Calculated properties

r²SCAN run on trigonal NaCa2AuBi2 (P3m1) finished: volume per atom = 27.7 Å3/atom
r²SCAN run on trigonal BeScON (P3m1) finished: volume per atom = 9.6 Å3/atom
HSE06 run on orthorhombic NaN3 (Immm) finished: volume per atom = 16.4 Å3/atom
r2SCAN+U+rVV10 run on monoclinic LiMnO2 (P21/c) finished: volume per atom = 8.8 Å3/atom; vs experiment: LiMnO2 (Pmmn): volume = 9.23 Å³/atom (diffraction)
r²SCAN run on rhombohedral BaMn(CO3)2 (R-3) finished: volume per atom = 12.9 Å3/atom
r2SCAN0 run on hexagonal KBe4F9 (P-6c2) finished: volume per atom = 11.1 Å3/atom
PET-OMAD-S (machine-learned potential) run on Nb2C (P-3m1), at 12 GPa finished: volume per atom = 13.1 Å3/atom
r2SCAN+rVV10 run on monoclinic PdRhTe2Br2 (C2/m) finished: volume per atom = 25.1 Å3/atom